According to r²SCAN+rVV10 shifted to the HSE06 gap, C24H10Br2F8N4 (P-1) has an index of refraction at 589 nm for light polarized 36° from the c-axis of 1.50, a n (λ = 589 nm, E at 40° to a) of 1.93 and a refractive index at 589 nm in a direction 49° from the b axis of 2.78. At the r2SCAN level, TiSiAs (P4/nmm) shows a L* of 76, a colour parameter a* of -3, a b* of -3 and a colour coordinate C* (CIELAB) of 4. According to r2SCAN, Y$_{5}$Au (C2/m) has an elastic constant C$_{46}$ of -4.6 GPa. At the r2SCAN level, LaNi$_{3}$Pt$_{2}$ (Cmmm) shows a T$_{Curie}$ of 299 K, a mean-field ordering temperature of 377 K, a Weiss constant θ of 377 K and an energy width of the spin-wave spectrum of 535 meV. At the r²SCAN+rVV10 and r²SCAN level, TeS$_{2}$ (C2) shows an elastic constant C$_{44}$ of 23.9 GPa, an elastic constant C$_{55}$ of 13.6 GPa, an elastic constant C$_{66}$ of 8.7 GPa, an elastic constant C$_{15}$ of 2.4 GPa, an elastic constant C$_{25}$ of -5.6 GPa and an elastic constant C$_{35}$ of 3.3 GPa. At the PBEsol+DMFT level, MgCu2O3 (Pmmn) (+6.75% shear strain between [001] and [010]) shows a calculated band gap of 2.43 eV. In experiments on unstrained MgCu2O3 (Pmmn), the band gap is 1.0 eV. According to r2SCAN, Ti$_{6}$Sb$_{2}$S (P-62m) has a reflectance dip wavelength of 410 nm and a reflectivity at the bottom of the spectral dip of 46 %. According to r2SCAN, RbSc(SeO4)2 (P-3) has an E above hull of 0.0 meV atom⁻¹, a cohesive energy per atom of 4.37 eV atom⁻¹ and a mass density of 3.49 g cm⁻³. At the r2SCAN level, Zr$_{3}$TiC$_{2}$Se$_{2}$ (P3m1) shows a reflectance dip wavelength of 430 nm and a reflectivity at the bottom of the spectral dip of 31 %. At the r2SCAN level, Ag2BeSiTe4 (I-42m) shows a ΔE$_{f}$ of -0.14 eV atom⁻¹. According to r²SCAN+rVV10, CaMgBi$_{2}$ (P4/nmm) has a ΔE$_{f}$ of -0.64 eV atom⁻¹. According to vdW-DF3-opt2, HfMn$_{2}$P$_{2}$ (I4/mmm) has a density of states N(E) averaged over approximately E$_{F}$ ± 0.2 eV of 0.701 states/eV per atom.